Computed values

AlGaN2 (space group Pmc21, no. 26), free holes / r²SCAN + spin-orbit coupling / highest power factor normalised by the relaxation time at 300 K 16 ×10¹⁰ W/(m K² s) / highest power factor normalised by the relaxation time at 600 K 43 ×10¹⁰ W/(m K² s) / highest power factor normalised by the relaxation time at 900 K 67 ×10¹⁰ W/(m K² s)
N8Sr2Zr5 (space group C2/m, no. 12), (20-1) face / r2SCAN / surface energy σ 0.81 J/m²
amorphous Al2SiO5, interstitial O, mean over sites / HSE06 (remark: this method missed its lab check; a learned potential made the glass; HSE06 spreads holes too much in silica; only 3 of 6 sites gave a value) / ε_vert(-2→-1) − E_VBM 0.66 eV / unrelaxed charge transition level, energy below E_CBM, -2 → -1 in the -2 geometry 5.07 eV
Ca2O11Si3Sn3 (space group P-6, no. 174) / r²SCAN+rVV10 / crystal density 4.14 g/cc / atomization energy per atom 5.86 eV atom⁻¹
AuCaSi3Y (space group Fmmm, no. 69) / r2SCAN / CIE 1976 lightness 73 / a* coordinate in CIELAB color space 0.00 / b* coordinate in CIELAB colour space -2 / CIELAB chroma 2
Ca5Ni2As (space group I4/mcm) / r2SCAN / interband imaginary permittivity ε″ at 0.5 eV 30 / interband imaginary permittivity ε″ at 0.75 eV 29 / interband imaginary permittivity ε″ at 1 eV 24 / interband imaginary permittivity ε″ at 1.25 eV 17 / interband imaginary permittivity ε″ at 1.5 eV 11 / interband imaginary permittivity ε″ at 2 eV 11
Co75B15Fe10 metallic glass / r2SCAN (remark: a learned potential made the glass) / volumetric mass density 8.36 g/cc
Al6CoIrNi4 (space group I4mm, no. 107), neutral point defect Ni_Al (next to 6 Al, 2 Co, 2 Ir and 4 Ni), 24-atom cell, from the pure elements / r2SCAN / formation energy 1.60 eV
Al2S5Zn2 (space group P21, no. 4) / HSE06 / calculated minimum direct band gap 4.29 eV
Al3Pd3PtSi (space group R3, no. 146) / r2SCAN / C11 266 GPa / C12 123 GPa / C13 136 GPa / C33 303 GPa / C44 74.1 GPa / C14 4.9 GPa
Cl7InK2Mg2 (space group I4/mmm, no. 139) / r²SCAN+rVV10 / electron density-of-states effective mass 1.3 m_0 / conduction band effective density of states N_c at 300 K 3.5e+19 cm^-3 / spacing of the two lowest CBs 0.40 eV / effective hole mass 1.4 m_0 / valence band DOS mass 3.4 m_0 / valence band effective density of states N_v at 300 K 1.6e+20 cm^-3
Cl8KNpSr2 (space group Pmmm, no. 47) / r²SCAN+rVV10 / E_above_hull 45 meV atom⁻¹ / atomization energy per atom 4.35 eV atom⁻¹ / crystal density 3.63 g/cc / ΔH_f (incl. SOC) -2.633 eV atom⁻¹
Ca2PbSrTe4 (space group P4/mmm, no. 123) / r²SCAN+rVV10 / B_0 41 GPa
diamond-cubic C, He_i diffusion, q=0 / r2SCAN / migration barrier for 3D diffusion 2.25 eV
CaB2TiO6 (space group R-3c) / r²SCAN+rVV10 / formation energy per atom -3.08 eV atom⁻¹
KNbO3/LaAlxSc1−xO3 (x = 0.5) on a (001) SrTiO3 substrate / a dielectric-dependent hybrid + spin-orbit coupling / valence band offset E_v(KNbO3) − E_v(LaAl0.5Sc0.5O3) 0.014 eV / calculated energy gap of KNbO3 2.983 eV / calculated energy gap of LaAl0.5Sc0.5O3 6.456 eV
a-Al40O60, point defect Ni_Al / HSE06 (remark: this method failed its lab check; a learned potential made the glass) / σ of ε(+1/0) − E_VBM over sites 0.46 eV / σ of ε(0/-1) − E_VBM over sites 0.31 eV / σ of ε(-1/-2) − E_VBM over sites 0.21 eV
Ir2MgPdY3Zn2 (space group Amm2, no. 38) / r2SCAN / bare Drude plasma energy 3.67 eV / minimum Drude plasma frequency over polarization directions 3.23 eV / lowest plasmon energy 13.20 eV / plasmonic figure of merit −ε′/ε″ at 633 nm 0.33 / solar energy absorption of an opaque layer 38 % / luminous transmittance of a 10 nm thick film 26 %
Pt2W (space group Immm, no. 71), (010) face, 3.9 Å film / r2SCAN / nearest-neighbor distance averaged over all atoms 2.674 Å / z_max − z_min of the slab's atomic positions 2.741 Å / shortest interatomic contact 2.674 Å
Cu5GeZn2 (space group I4/mmm, no. 139) / r2SCAN / hyperbolic window width 0.00 eV / average interband dielectric loss factor ε″ over the 800–2500 nm band 25
Ca3MoN4 (space group Pnma, no. 62) / r²SCAN shifted to the HSE06 gap / threshold energy for direct absorption of 1 per micrometer 3.26 eV / calculated absorption onset energy minus bandgap 0.33 eV / threshold energy for direct absorption of 10 per micrometer 3.61 eV / α_direct at λ = 589 nm 0.00 per μm / photovoltaic efficiency limit of a 0.5 μm film from direct optical transitions 2.4 %
Zr2Nb2AlGa (space group Cmcm) / mBEEF / electronic DOS in a window of about ±0.4 eV centered on the Fermi energy 0.779 states/eV per atom
Ba2BiO6Y (space group R-3, no. 148), (11-20) face / the study of adsorption in HSE06 (starting from r²SCAN's structures) / HSE06 ΔE_ads(H) -2.10 eV
Ag5Br2S4Sb (space group Amm2, no. 38) / r2SCAN / hole effective mass along the a axis 1.8 m_0 / hole effective mass along [010] 1.8 m_0 / c-axis hole effective mass 3.2 m_0
CaHo2S4 (space group Pnma, no. 62) / r²SCAN shifted to the HSE06 gap / refractive index at 589 nm for light polarized along a 2.50 / refractive index n along [010] at λ = 589 nm 2.53 / refractive index along the c axis at 589 nm 2.43
AgCdKS2 (space group P2/c, no. 13) / HSE06 / calculated lowest direct bandgap 3.413 eV; vs observed: AgCdKS2 (alloy, P-3m1): band gap 1.92 eV (diffuse reflectance)
AlSbO4 (space group Cmmm) / Slack's formula on r²SCAN's elastic constants / κ_lat at 300 K from Slack's equation 41.0 W/m-K
Mo6W (space group C2/m, no. 12), +0.8% biaxial strain in the (001) plane / EAM (force field) / average volume per atom 15.8 Å³ per atom
C14H16N6O4 (space group P21, no. 4) / r²SCAN+rVV10 / occupation n_2p per N atom 3.0 / centroid of the occupied N 2p PDOS (E_VBM = 0) -4.85 eV
FO4RhS (space group P-1, no. 2), at 600 K / r2SCAN / frequency ω at which the normalized cumulative κ_L reaches 50% 58 cm⁻¹ / frequency ω at which the normalized cumulative κ_L reaches 90% 237 cm⁻¹
BiRbS2 (space group R-3m, no. 166), elements: metals / r²SCAN+rVV10 / minimum anti-site pair energy 1.58 eV
Al7FMnNb8O31 (space group Pm, no. 6) / r²SCAN0 / calculated band gap 3.62 eV